DFT results

Q: What does r²SCAN give for Ti3Mo3Ga2 (Pmm2)?
A: The calculated band gap is 0.00 eV.

Task: estimate the r²SCAN result for Cu2Ag5 (I4/mmm).
Answer: electrons per atom (filled shells, Cu 3d) 9.8, band centre from the Fermi level (filled shells, Cu 3d) -2.53 eV, electrons per atom (filled shells, Ag 4d) 9.9 and band centre from the Fermi level (filled shells, Ag 4d) -4.93 eV

Task: estimate the revPBE result for δ-HfN.
Answer: elastic constant C33 547 GPa, elastic constant C44 112 GPa and elastic constant C66 112 GPa
Experimentally, it has a C44 of 150 GPa (295 K, neutron scattering).

Q: What does r²SCAN + SOC give for holes in Cu2CdGeTe2S2 (C2) (remark: The undoped crystal's own electrons and holes change the coefficient by 10 μV/K or more up to 10¹⁸ per cm³ at 600 K and up to 10¹⁹ at 900 K, and the second set's often at heavier doping and lower temperature too. Those values, of which some even have their sign reversed, hang on the gap, and on giving electrons and holes the same relaxation time. r2SCAN usually makes a gap too narrow. HSE06 gives these bands a gap of 0.97 eV)?
A: The Seebeck coefficient at 300 K (doping 1e+18 per cm³) is 428 μV/K, the Seebeck coefficient at 300 K (doping 1e+19 per cm³) is 245 μV/K, the Seebeck coefficient at 300 K (doping 1e+20 per cm³) is 124 μV/K and the Seebeck coefficient at 300 K (doping 1e+21 per cm³) is 66 μV/K.

Q: What does HSE give for In_Al× in ZrZnInAl (Pmmm) (32-atom simulation cell, with respect to the elemental phases) (remark: doubtful: it includes the strain energy of another functional's geometry)?
A: The formation energy is 0.38 eV.

Q: What does r²SCAN give for cubic TlCdF3?
A: The net magnetic moment is 0.00 μB/atom.

Task: estimate the r²SCAN + SOC result for MnFeIrAl (F-43m).
Answer: orbital moments (spins along [1 −1 1], Fe) 0.020 μB, orbital moments (spins along [1 −1 1], Al) -0.007 μB and orbital moments (spins along [110], Mn) 0.041 μB

Task: estimate the r²SCAN+rVV10 result for the 99Ru Mössbauer parameters of RbRuBrCl6 (P1).
Answer: isomer shift against Ru metal (Ru) -0.35 mm/s, quadrupole coupling (Ru) 1.03 mm/s, field gradient Vzz (Ru) 13.4 ×10²¹ V/m² and field gradient's asymmetry (Ru) 0.11

Task: estimate the r²SCAN+rVV10 with HSE06 band edges result for trigonal MgBr2(0001) on top of monazite-type LaVO4(010).
Answer: valence offset (film less substrate) 0.0987 eV and conduction offset (film less substrate) 0.440 eV

Q: What does r²SCAN give for Y4Ru2Cu (R-3m)?
A: The plasma frequency is 3.21 eV, the rms Fermi velocity is 4.24 ×10⁵ m/s, the resistivity times mean free path is 20.9 ×10⁻¹⁶ Ω m², the lowest plasma frequency is 2.85 eV, the highest plasma frequency is 3.37 eV and the resistivity times mean free path along best axis is 19.1 ×10⁻¹⁶ Ω m².

Task: estimate the r²SCAN+U+rVV10 result for HgTi2I6 (C2/m).
Answer: volume 42.0 Å³/atom

Q: What does HSE give for Ba2AgN (R3m)?
A: The calculated least direct gap is 1.03 eV and the calculated band gap with spin-orbit coupling is 0.75 eV.